Simulation summary

At the HSE06 hybrid DFT level, a (010) slab of barium chromium sulfide BaCr10S16 in P-1, #2 (terminated by 2 S over BaCr2, from the bulk band edges) shows an E_vac − E_VBM of 6.7 eV.
According to r2SCAN+rVV10, the stannous oxide (110) surface in Cmce, #64 (terminated by O over Sn, pattern: 1 of 2 that end so, from the bulk band edges) has an E_vac − E_VBM of 5.0 eV. Experiment gives SnO (P4/nmm) a surface ionisation energy of 4.65 eV (film, p-type, measured in air, photoelectron spectroscopy in air).
At the r2SCAN+rVV10 level, the C6H5O4N3 (001) surface in P2_1/c, #14 shows an E_vac − E_VBM of 6.1 eV.
At the r2SCAN+rVV10 level, the strontium zirconium selenide (001) surface in Pnma, #62 (terminated by Se over Sr, from the bulk band edges) shows an E_vac − E_VBM of 4.8 eV.
According to DFT (PBEsol), a two-dimensional (2D) nanosheet of Sr2ZnO2I2 has an E_vac − E_VBM of 5.2 eV.
According to r2SCAN+rVV10, the (10-17) surface of As2Se2S in R-3m (ending in Se over As, from the bulk band edges) has an E_vac − E_VBM of 5.3 eV.
At the r2SCAN meta-GGA level, the Cu3PSe2S2 (110) surface in Pmn2_1, #31 (terminated by Cu over Se, from the bulk band edges) shows an E_vac − E_VBM of 4.8 eV.
According to HSE06 hybrid DFT, the CsSbSe2 (100) surface in P2_1/c, #14 (terminated by Sb over Se, from the bulk band edges) has an E_vac − E_VBM of 4.9 eV.
According to r2SCAN+D3(BJ)-ATM, the MgB2S4 (100) surface in I4/m, #87 (13.5 Å slab) has an E_vac − E_VBM of 6.4 eV.
At the HSE06+D3 level, a two-dimensional (2D) nanosheet of aluminum indium selenide AlIn2Se3 in P1, #1 (number of layers: 1) shows an E_vac − E_VBM of 6.5 eV.
At the HSE06 hybrid DFT level, a (101) slab of yttrium scandium tin oxide Y2Sc4Sn3O2 in I4/mmm, #139 (8.5 Å slab) shows an E_vac − E_VBM of 2.9 eV.
According to HSE06 hybrid DFT, the titania-II (110) surface (terminated by O over Ti, from the bulk band edges) has an E_vac − E_VBM of 8.0 eV. When TiO2 (P42/mnm) is measured, the surface ionisation energy is 8.2 eV ((110) face).
At the r2SCAN meta-GGA level, a (110) slab of Rb(As4O6)(BF4) in F-43m, #216 shows an E_vac − E_VBM of 7.8 eV.
At the HSE06 hybrid DFT level, the AlGeTe3 (10-11) surface in P-31m, #162 (terminated by Te over Ge, from the bulk band edges) shows an E_vac − E_VBM of 5.8 eV.
According to r2SCAN meta-GGA, a (100) slab of indium aluminum nitride InAlN2 in Pna2_1, #33 has an E_vac − E_VBM of 5.4 eV.
According to HSE06 hybrid DFT, a (10-12) slab of calcium beryllium arsenide CaBe2As2 in P-3m1, #164 (terminated by As over Be, from the bulk band edges) has an E_vac − E_VBM of 4.5 eV.